Computed values

At the HSE06 + spin-orbit coupling level, In0.6875Ga0.3125As/In0.9375Al0.0625As0.6875P0.3125 on In0.75Ga0.25As(001) shows an electron barrier from the first layer into the second of 0.190 eV, a hole barrier from the first layer into the second of 0.150 eV, a calculated first layer's gap of 0.412 eV and a calculated second layer's gap of 0.752 eV. According to r2SCAN+rVV10, CsRb4I5 in Immm has a formation energy of -1.72 eV per atom. According to optB88-vdW, IrNbGe in P-6m2 has a density of states within about 0.2 eV of the Fermi level of 0.328 states/eV per atom and a mean Fermi velocity of 4.201 10⁵ m/s. According to DD-RSH-CAM, a copper monovacancy (V_Cu) in CuYTeS in P21/c has a transition level above valence band (0/-1) of 0.01 eV and a transition level below conduction band (0/-1) of 1.16 eV. According to r2SCAN+rVV10 with HSE06 band edges, gold(001)/B-type pentoxide-structured tantalum pentoxide (110) has an electron barrier of 2.62 eV. As measured, Au on Ta2O5 has a Schottky barrier for electrons of 1.6 eV (film, top electrode). According to DFT-r2SCAN, InRuO4 in P21/c has an elastic constant (C11) of 272 GPa, an elastic constant (C12) of 166 GPa, an elastic constant (C13) of 142 GPa, an elastic constant (C22) of 249 GPa, an elastic constant (C23) of 176 GPa and an elastic constant (C33) of 354 GPa. According to DFT-r2SCAN, WSrBS5 in P1 has a net magnetic moment of 0.00 μB per atom. At the r2SCAN+D3 level, L21 InMnNi2 shows a volume of 13.5 Å³ per atom. When it is measured, the volume is 14.01 Å³/atom (diffraction). According to DFT-r2SCAN, IrSrO3 in C2/c has a reflectance (450 nm) of 15 %, a reflectance (550 nm) of 11 %, a reflectance (633 nm) of 14 % and a reflectance (650 nm) of 20 %. At the GW (G0W0 from r2SCAN) level, ordered MgSn0.5Ge0.5O3 in Amm2 (2/2 superlattice) (remark: doubtful: the result may have an error that comes from the set-up or the analysis) shows an onset of strong absorption (10 per μm) of 5.744 eV. According to DFT-r2SCAN, Sc3HfC2Se2 in P3m1 has a nearest neighbours (Hf–C) of 2.30 Å, a nearest neighbours (Sc–C) of 2.32 Å, a nearest neighbours (Sc–Se) of 2.72 Å and a nearest neighbours (Hf–Se) of 2.75 Å. At the DFT-r2SCAN level, InZn2Mg5 in I4/mcm shows a calculated band gap of 0.00 eV. According to r2SCAN shifted to the HSE06 gap, Y(HSO4)3·H2O in P-1 has a refractive index at 589 nm (at 27° from b) of 1.56, a refractive index at 589 nm (at 44° from a) of 1.58 and a refractive index at 589 nm (at 21° from c) of 1.60. At the r2SCAN+rVV10 level, La2OTe2 in Ibam shows a rms displacement along one axis at 0 K (La) of 0.037 Å, a rms displacement along one axis at 0 K (O) of 0.061 Å and a rms displacement along one axis at 0 K (Te) of 0.040 Å. According to DFT-r2SCAN, CsNaPdH2 in I4mm (+1.5% biaxial strain in the (001) plane, other dimensions held) (remark: without LO-TO splitting) has a highest zone-center phonon frequency of 1752 cm⁻¹. According to r2SCAN+rVV10 and r2SCAN, ordered HfSe1.5S0.5 in P-3m1 has an electron Frohlich coupling of 1.26, an electron polaron binding of 33 meV, an electron polaron mass of 0.71 m_e and a mean longitudinal polar phonon of 26 meV. At the DFT-r2SCAN level, a neutral O vacancy in BaTiO3 in Amm2 (site 4e at 0.5 0.24 0.27, O-rich) shows a unrelaxed formation energy of 6.46 eV. According to DFT-r2SCAN, Zr5Ge in P-62m has a volume of 21.7 Å³ per atom. At the DFT-r2SCAN level, Mo2TiScC3 in Cm shows a permittivity at 633 nm (ε1) of 3.5 and a permittivity at 633 nm (ε2) of 19. According to DFT-HSE06, ordered ZrNbSn0.5Ge0.5 in Cmcm has a density of states within about 0.4 eV of the Fermi level of 0.447 states/eV per atom, a shear modulus (Hill average) of 61.64 GPa, a Young's modulus (Hill average) of 161.8 GPa, a highest zone-centre vibration of the computed cell of 272.9 cm⁻¹, a Poisson's ratio (Hill average) of 0.313 and a longitudinal speed of sound in a polycrystal of 5.375 km/s. According to r2SCAN+rVV10, C24H32CuN4O6 in P-1 has a formation energy of -0.29 eV per atom. According to MACE-MPA-0 (machine-learned potential), A15 trivanadium silicide ([111] axis strained uniaxially by -0.8%) has a lowest optical phonon at the zone centre (negative if imaginary) of 129.7 cm⁻¹. At the optB88-vdW level, Au2Mo3V3 in R32 shows a spin polarisation near the Fermi level of -1.54 % and a largest spin moment on one atom of 0.466 μB. At the HSE06 + spin-orbit coupling level, the junction between In0.5Ga0.5As and In0.5625Al0.4375P, strained to In0.375Ga0.625As (001) shows an electron barrier from the first layer into the second of 0.625 eV, a hole barrier from the first layer into the second of 0.642 eV, a calculated first layer's gap of 0.708 eV and a calculated second layer's gap of 1.97 eV. According to DFT-r2SCAN, Sn2Cu2Sm in P4/nmm has a permittivity at 633 nm (ε1) of 1.7 and a permittivity at 633 nm (ε2) of 23. At the MACE-MPA-0 (machine-learned potential) level, Mg4P2O in I4/mmm shows a formation energy of -1.17 eV per atom. According to r2SCAN with hybrid band edges, the gallium nitride/a-Ba2P2O7 interface (remark: a learned potential made the glass; this method failed a lab check: barrier for electrons) has an electron barrier of 2.40 eV. According to r2SCAN shifted to the HSE06 gap, V2Ca4O9 in P-3c1 has an onset of direct absorption at 1 per μm of 3.69 eV, a calculated onset above band gap of 0.04 eV, an onset of direct absorption at 10 per μm of 3.91 eV, a direct absorption at 589 nm of 0.00 per μm and an efficiency of an ideal solar cell 0.5 μm thick by direct absorption of 0.5 %. At the r2SCAN+rVV10 and r2SCAN level, In3YLa2Te6 in C2/m shows a strongest infrared line of 113 cm-1, a strongest infrared line's intensity of 751 km/mol, a total infrared intensity of 2834 km/mol and a highest polar longitudinal frequency of 171 cm-1. At the DFT-r2SCAN level, SnAg3Mg2 in P2/m shows an interband ε2 (0.5 eV) of 123, an interband ε2 (0.75 eV) of 72, an interband ε2 (1 eV) of 46, an interband ε2 (1.25 eV) of 38, an interband ε2 (1.5 eV) of 38 and an interband ε2 (2 eV) of 26. At the HSEsol level, NbHf3CN3 in Pmmm shows a density of states within about 0.2 eV of the Fermi level of 0.238 states/eV per atom. According to DFT-r2SCAN, TiZn13 in C2/m has a formation energy of -0.01 eV per atom.